DFT results

Within DFT (r2SCAN), FeSn4 [I4/mmm] is found to have a field gradient Vzz (Fe) of -5.85 ×10²¹ V/m², a field gradient's asymmetry (Fe) of 0.00, a field gradient Vzz (Sn) of 12.0 ×10²¹ V/m² and a field gradient's asymmetry (Sn) of 0.38. A vacant O site (Va_O) in ZnMo2O7 [P21] (Wyck. 2a, frac. coords. 0.25 0.79 0.41) was studied in hybrid DFT (HSE06) (remark: From another starting structure this defect rearranged the whole cell, so a lower form exists, its energies are upper limits, and its levels may be wrong), where its transition level above valence band (+2/+1) equals 2.80 eV, its transition level below conduction band (+2/+1) equals 2.05 eV, its transition level above valence band (+1/0) equals 3.59 eV and its transition level below conduction band (+1/0) equals 1.27 eV. Zn4Si [Cmmm] was studied in DFT-PBEsol, where its energy of formation equals 0.1 eV per atom. Within r2SCAN+U, Sr2VO4 [P-1] is found to have a volume of 13 Å³ per atom. Measurements on Sr2VO4 (I4/mmm) find a volume of 13.22 Å³/atom (diffraction). Within DFT (r2SCAN), the (001) facet of Rh2CoSn [I4/mmm] (top layer 2 Rh, then CoSn and, on the other side, top layer CoSn, then 2 Rh) is found to have a mean surface energy of 2.10 J/m² and a mean tensile surface stress averaged over directions of 2.2 N/m. Within hybrid DFT (HSE06), Fe9(PO4)8 [P-1] is found to have a calculated least direct gap of 1.63 eV. BeCu2Cl4 [I-42m] (P = 8 GPa) was studied in hybrid DFT (HSE06), where its lowest optical phonon at the zone centre (negative if imaginary) equals 59.36 cm⁻¹. Zn2VO4 [C2/m] was studied in r2SCAN+U, where its mean spins with what they induce (V) equals 1 μB. Within DFT (r2SCAN), amorphous Al0.7Ti0.3O1.65 on monolayer WSe2 (remark: a learned potential made the glass; this method failed its lab check) is found to have an insulator density of 3.057 g/cm³ and an insulator's optical permittivity of 3.242. Within DFT (r2SCAN), Mg4MoRh5 [P4/mmm] is found to have an electrons per atom (filled shells, Mo 4d) of 5.1, a band centre from the Fermi level (filled shells, Mo 4d) of -2.93 eV, an electrons per atom (filled shells, Rh 4d) of 8.7 and a band centre from the Fermi level (filled shells, Rh 4d) of -2.24 eV. A vacant Sn site (Va_Sn) in SnS2 [Fd-3m] was studied in hybrid DFT (HSE06) (remark: further charges may be stable), where its transition level above valence band (+4/+2) equals 0.31 eV, its transition level below conduction band (+4/+2) equals 1.77 eV, its transition level above valence band (+2/0) equals 1.08 eV and its transition level below conduction band (+2/0) equals 1.00 eV. The (0001) facet of Y10NiAl3 [P63/mmc] (top layer 3 Y, then Y3NiAl3) was studied in DFT (r2SCAN), where its work function equals 2.9 eV. Within DFT (r2SCAN), Rb2PbW3O12 [R-3m] is found to have a field gradient Vzz (Rb) of 0.20 ×10²¹ V/m², a field gradient's asymmetry (Rb) of 0.00, a quadrupole coupling size (Rb) of 0.651 MHz, a highest NQR line (Rb) of 0.326 MHz, a field gradient Vzz (Pb) of 0.51 ×10²¹ V/m² and a field gradient's asymmetry (Pb) of 0.00. BaSn2S5 [Pccn] (on the r2SCAN+rVV10 structure) was studied in B3LYP, where its calculated band gap equals 2.8 eV. As measured, BaSn2S5 (orthorhombic) has a band gap of 2.35 eV (single crystal, approximate value). Ag6Te2Se [C2/m] was studied in DFT (r2SCAN), where its mean Bader charge (Ag) equals 0.23 e, its mean Bader charge (Te) equals -0.35 e and its mean Bader charge (Se) equals -0.66 e. Within r2SCAN+rVV10, Gd2SnI2 [P-3m1] (at a temperature of 300 K) is found to have a median speed (heat carriers along the best direction) of 1.1 km/s and a median lifetime (heat carriers along the best direction) of 23 ps.